{"formula": "V4Zn5", "sg": "I4/mmm, No. 139", "xc": "DFT-r2SCAN", "vibrational contribution to the entropy at 50 K [J/(mol K)]": 20.7, "vibrational contribution to the entropy at 100 K [J/(mol K)]": 81.9, "vibrational contribution to the entropy at 200 K [J/(mol K)]": 197.1, "vibrational contribution to the entropy at 298 K [J/(mol K)]": 278.1, "vibrational contribution to the entropy at 600 K [J/(mol K)]": 429.3, "vibrational contribution to the entropy at 1000 K [J/(mol K)]": 542.7}
{"formula": "Be2Sn2As3P", "sg": "C2, No. 5", "xc": "DFT-r2SCAN", "vibrational contribution to the entropy at 50 K [J/(mol K)]": 21.6, "vibrational contribution to the entropy at 100 K [J/(mol K)]": 68.8, "vibrational contribution to the entropy at 200 K [J/(mol K)]": 153.6, "vibrational contribution to the entropy at 298 K [J/(mol K)]": 217.6, "vibrational contribution to the entropy at 600 K [J/(mol K)]": 345.6, "vibrational contribution to the entropy at 1000 K [J/(mol K)]": 444.8}
{"formula": "MgAl2Si2", "sg": "P-3m1", "xc": "DFT-r2SCAN", "vibrational contribution to the entropy at 50 K [J/(mol K)]": 7.5, "vibrational contribution to the entropy at 100 K [J/(mol K)]": 32.0, "vibrational contribution to the entropy at 200 K [J/(mol K)]": 85.0, "vibrational contribution to the entropy at 298 K [J/(mol K)]": 126.0, "vibrational contribution to the entropy at 600 K [J/(mol K)]": 207.5, "vibrational contribution to the entropy at 1000 K [J/(mol K)]": 269.5}
{"formula": "SrMgNi(PO4)2", "sg": "P-1, No. 2", "xc": "r²SCAN+U", "vibrational contribution to the entropy at 50 K [J/(mol K)]": 13, "vibrational contribution to the entropy at 100 K [J/(mol K)]": 52, "vibrational contribution to the entropy at 200 K [J/(mol K)]": 142, "vibrational contribution to the entropy at 298 K [J/(mol K)]": 218, "vibrational contribution to the entropy at 600 K [J/(mol K)]": 396, "vibrational contribution to the entropy at 1000 K [J/(mol K)]": 549}
{"formula": "TiCrAs", "sg": "P-62m, No. 189", "xc": "DFT-r2SCAN", "vibrational contribution to the entropy at 50 K [J/(mol K)]": 4.8, "vibrational contribution to the entropy at 100 K [J/(mol K)]": 21.6, "vibrational contribution to the entropy at 200 K [J/(mol K)]": 57.3, "vibrational contribution to the entropy at 298 K [J/(mol K)]": 83.4, "vibrational contribution to the entropy at 600 K [J/(mol K)]": 133.2, "vibrational contribution to the entropy at 1000 K [J/(mol K)]": 170.7}
{"formula": "MnAsO4·H2O", "sg": "C2/c, No. 15", "xc": "r²SCAN+U", "vibrational contribution to the entropy at 100 K [J/(mol K)]": 31.5, "vibrational contribution to the entropy at 200 K [J/(mol K)]": 86.4, "vibrational contribution to the entropy at 298 K [J/(mol K)]": 135.0, "vibrational contribution to the entropy at 600 K [J/(mol K)]": 246.6, "vibrational contribution to the entropy at 1000 K [J/(mol K)]": 343.8}
{"formula": "MgSnN2", "sg": "I-42d", "xc": "DFT-r2SCAN", "vibrational contribution to the entropy at 50 K [J/(mol K)]": 4.0, "vibrational contribution to the entropy at 100 K [J/(mol K)]": 15.6, "vibrational contribution to the entropy at 200 K [J/(mol K)]": 43.2, "vibrational contribution to the entropy at 298 K [J/(mol K)]": 68.8, "vibrational contribution to the entropy at 600 K [J/(mol K)]": 127.2, "vibrational contribution to the entropy at 1000 K [J/(mol K)]": 175.2}
{"formula": "La5CuBi3", "sg": "P6_3/mcm, No. 193", "xc": "r²SCAN+rVV10", "vibrational contribution to the entropy at 50 K [J/(mol K)]": 91.8, "vibrational contribution to the entropy at 100 K [J/(mol K)]": 211.5, "vibrational contribution to the entropy at 200 K [J/(mol K)]": 357.3, "vibrational contribution to the entropy at 298 K [J/(mol K)]": 444.6, "vibrational contribution to the entropy at 600 K [J/(mol K)]": 600.3, "vibrational contribution to the entropy at 1000 K [J/(mol K)]": 714.6}
{"formula": "MnP2S6", "sg": "C2, No. 5", "xc": "r²SCAN+rVV10", "vibrational contribution to the entropy at 50 K [J/(mol K)]": 17.1, "vibrational contribution to the entropy at 100 K [J/(mol K)]": 61.2, "vibrational contribution to the entropy at 200 K [J/(mol K)]": 150.3, "vibrational contribution to the entropy at 298 K [J/(mol K)]": 220.5, "vibrational contribution to the entropy at 600 K [J/(mol K)]": 362.7, "vibrational contribution to the entropy at 1000 K [J/(mol K)]": 474.3}
{"formula": "LaPS", "sg": "Pnma, No. 62", "xc": "DFT-r2SCAN", "vibrational contribution to the entropy at 50 K [J/(mol K)]": 7.5, "vibrational contribution to the entropy at 100 K [J/(mol K)]": 27.3, "vibrational contribution to the entropy at 200 K [J/(mol K)]": 63.6, "vibrational contribution to the entropy at 298 K [J/(mol K)]": 89.7, "vibrational contribution to the entropy at 600 K [J/(mol K)]": 139.5, "vibrational contribution to the entropy at 1000 K [J/(mol K)]": 177.3}
{"formula": "BiTeCl", "sg": "P63mc", "xc": "r²SCAN+rVV10", "vibrational contribution to the entropy at 50 K [J/(mol K)]": 27.0, "vibrational contribution to the entropy at 100 K [J/(mol K)]": 62.7, "vibrational contribution to the entropy at 200 K [J/(mol K)]": 109.2, "vibrational contribution to the entropy at 298 K [J/(mol K)]": 138.0, "vibrational contribution to the entropy at 600 K [J/(mol K)]": 189.6, "vibrational contribution to the entropy at 1000 K [J/(mol K)]": 227.7, "experiment": "standard entropy 143.9 J/(mol K) (298 K, from decomposition vapour pressure data)"}
{"formula": "BiMnSbO6", "sg": "P-31c, No. 163", "xc": "r²SCAN+U", "vibrational contribution to the entropy at 50 K [J/(mol K)]": 14.4, "vibrational contribution to the entropy at 100 K [J/(mol K)]": 46.8, "vibrational contribution to the entropy at 200 K [J/(mol K)]": 113.4, "vibrational contribution to the entropy at 298 K [J/(mol K)]": 173.7, "vibrational contribution to the entropy at 600 K [J/(mol K)]": 306.9, "vibrational contribution to the entropy at 1000 K [J/(mol K)]": 415.8}